r²SCAN predicts that trigonal Zr$_8$O$_2$N (P$\bar{3}$m1) has a C11 of 207 GPa, a C12 of 154 GPa, a C13 of 77.8 GPa, a C33 of 162 GPa, a C44 of 56.0 GPa and a C14 of 15.6 GPa.
r²SCAN predicts that orthorhombic yttrium oxyborate (Cmc2$_1$) has a mean atomic volume of 12.2 Å³ per atom.
r²SCAN gives Ti12IrIn3 (P4/mmm) a d$_{NN}$(Ti–Ir) of 2.71 Å, a closest Ti–Ti contact distance of 2.71 Å and a d$_{NN}$(Ti–In) of 2.93 Å.
r²SCAN+rVV10 gives the orthorhombic RbHg$_2$Cd$_2$As$_3$(0 1 3) surface (Pmmm) a surface energy per unit area of 0.34 J/m^2.
HSE06+SOC predicts that a Si$_{1-x}$Ge$_x$ (x = 0.96875)/Si$_{1-x}$Ge$_x$ (x = 0.625) heterostructure on Si$_{0.25}$Ge$_{0.75}$(001) has a band offset CBM(Si$_{0.375}$Ge$_{0.625}$) − CBM(Si$_{0.03125}$Ge$_{0.96875}$) of -0.176 eV, a band offset VBM(Si$_{0.03125}$Ge$_{0.96875}$) − VBM(Si$_{0.375}$Ge$_{0.625}$) of 0.305 eV, a calculated energy gap of Si$_{0.03125}$Ge$_{0.96875}$ of 0.739 eV and a calculated energy gap of Si$_{0.375}$Ge$_{0.625}$ of 0.869 eV.
r²SCAN gives monoclinic Ca$_2$Ag$_3$AsO$_6$ (C2/m) (remark: without LO-TO splitting) a highest phonon wavenumber at q = 0 (without LO–TO splitting) of 679 cm^-1.
r²SCAN predicts that tetragonal Y$_2$Pd$_3$ZnGe$_4$ (P$\bar{4}$m2) has an imaginary part of the dielectric constant due to interband transitions at 3 eV of 12 and an imaginary part of the dielectric constant due to interband transitions at 5 eV of 7.9.
r²SCAN predicts that TlRuTeO6 (P312) has an average Bader volume of Tl of 31.0 Å3, an average Bader volume of Ru of 10.2 Å3, an average Bader volume of Te of 9.0 Å3 and an average Bader volume of O of 15.2 Å3.
r²SCAN gives KSO3Cl (P-3m1) a conduction-band effective mass parallel to the ab plane of 1.4 m₀ and an electron effective mass along the c axis of 0.87 m₀.
Measurements on Cu2GaAlTe4 (alloy, I-42d) find a band gap of 1.42 eV (nanostructure). HSE06 gives tetragonal Cu$_2$GaAlTe$_4$ (I$\bar{4}$) a calculated energy gap of 1.58 eV.
r²SCAN predicts that EuTiN2 (Pmmn) has a Fermi-level density of states of 0.26 per eV per atom.
r²SCAN+rVV10 gives the cubic CuSc$_2$Se$_4$(3 1 0) surface (Fd$\bar{3}$m) a WF of 5.49 eV.
r²SCAN predicts that tetragonal Y$_5$Sc$_4$Ga$_4$ (I4/m) has a mean Bader charge on yttrium atoms of 1.29 e, a mean Bader charge on scandium atoms of 1.03 e and a mean Bader charge on gallium atoms of -2.54 e.
r²SCAN gives Mg2GaSbN4 (Pmn21) a cohesive energy E$_c$ of 4.06 eV atom⁻¹, a mass per unit volume of 4.79 g cm⁻³ and an energy of formation including the spin-orbit interaction of -0.558 eV atom⁻¹.
r²SCAN+rVV10 predicts that Ca2PI (R-3m) has a frequency of the highest phonon mode of 339 cm^-1, an ω$_{LO}$,max at Γ of 339 cm^-1, a DOS-weighted average phonon frequency ω$_{av}$ of 161 cm^-1, a Debye characteristic temperature from the first moment of the phonon spectrum of 310 K, a largest gap in the vibrational density of states (VDOS) of 18 cm^-1 and an E$_{ZPE}$ of 30.0 meV atom⁻¹.
r²SCAN predicts that tetragonal Pd$_{14}$GaSn (P4/mmm) has a mean imaginary part of the interband dielectric function from 800 to 2500 nm of 46.
r²SCAN predicts that rhombohedral Ni$_4$Au (R$\bar{3}$m) (at 2 GPa) (remark: without LO-TO splitting) has a highest phonon wavenumber at q = 0 (without LO–TO splitting) of 287 cm^-1.
r²SCAN gives triclinic LaAg$_2$ZnF$_8$ (P$\bar{1}$) a partial DOS of Ag 4d states at E$_F$ per eV and Ag atom of 2.24, a partial DOS of La 5d states at E$_F$ per eV and La atom of 0.035, a partial DOS of La 4f states at E$_F$ per eV and La atom of 0.013, a partial DOS of Zn 3d states at E$_F$ per eV and Zn atom of 0.048 and a partial DOS of F 2p states at E$_F$ per eV and F atom of 0.25.
r²SCAN predicts that tetragonal Ti$_2$NiSi (P4/mmm) (on the lattice of V2NiSi) has a nearest-neighbor distance averaged over all atoms of 2.468 Å and a ⟨d$_{NN}$⟩ (Ti site, 12-fold coordination) of 2.579 Å.
r²SCAN predicts that α-K$_3$NiO$_2$ has an effective mass of holes in the c direction of 39 m₀.
GGA-PBEsol predicts that B2NSb (I-42d) has a frequency of the lowest Γ-point optical mode (negative values denote imaginary frequencies) of 187.2 cm^-1, an average κ$_L$ at 300 K of 31.41 W/(m K), a phonon thermal conductivity perpendicular to the c-axis at 300 K of 31.77 W/(m K), a c-axis phonon thermal conductivity κ$_{ph}$ at T = 300 K of 30.68 W/(m K) and an isotropic average of the lattice thermal conductivity tensor at 300 K in the absence of isotopic disorder of 32.95 W/(m K).
GGA-PBEsol predicts that trigonal LiZrSe$_2$ (P$\bar{3}$m1) (-0.75% uniaxial strain along [0001]) has a mean atomic volume of 19.3 Å³ per atom.
r²SCAN predicts that a neutral Si monovacancy (VSi) in langasite-type BNGS (Si-rich) has a ΔM$_{net}$ of 0.0 μB.
r²SCAN+rVV10 with HSE06 band edges predicts that Ca on Sb's site in CaAgSbTe3 (P21/m) (in the growth that favours it most) has a defect formation energy at mid-gap of -0.21 eV.
r²SCAN+U predicts that K2Na4Co2O5 (P42/mnm) has a conduction-band effective mass parallel to the ab plane of 0.70 m₀ and an electron effective mass along the c axis of 0.66 m₀.
HSE06 gives a F atom occupying an O lattice site (FO) in monoclinic holmium tantalate (C2/c) (site 8f at 0.16 0.29 0.66) (remark: 4f levels left out) a (+/0) defect level above the top of the valence band of 4.76 eV, a (+/0) defect level below the bottom of the conduction band of 0.96 eV, a (0/-) defect level above the top of the valence band of 4.97 eV and a (0/-) defect level below the bottom of the conduction band of 0.74 eV.
optB88-vdW predicts that hexagonal Y$_3$Ir$_2$AgIn$_3$ (P$\bar{6}$2m) (at 4 GPa) has a mean atomic volume of 21.1 Å³ per atom.
r²SCAN predicts that orthorhombic NpO$_2$Cl$_2$ (Pnma) has a m$_e$* of 13.00 m₀.
r²SCAN gives tetragonal BaAgAu$_2$Ga (I$\bar{4}$m2) a d$_{NN}$(Ag–Au) of 2.73 Å, a d$_{NN}$(Au–Ga) of 2.73 Å and a d$_{NN}$(Ba–Au) of 3.48 Å.
r²SCAN+D3(BJ) predicts that tetragonal SnNI (P4/nmm) (remark: without LO-TO splitting) has a highest phonon wavenumber at q = 0 (without LO–TO splitting) of 646 cm^-1.
r²SCAN predicts that monoclinic Sc$_8$MgC$_5$ (C2/m) has an imaginary part of the dielectric constant due to interband transitions at 0.5 eV of 22, an imaginary part of the dielectric constant due to interband transitions at 0.75 eV of 19, an imaginary part of the dielectric constant due to interband transitions at 1 eV of 13, an imaginary part of the dielectric constant due to interband transitions at 1.25 eV of 13, an imaginary part of the dielectric constant due to interband transitions at 1.5 eV of 14 and an imaginary part of the dielectric constant due to interband transitions at 2 eV of 12.
r²SCAN+SOC gives rhombohedral Ta$_2$NbCo$_9$ (R$\bar{3}$m) a μ₀M_spin of 0.46 T.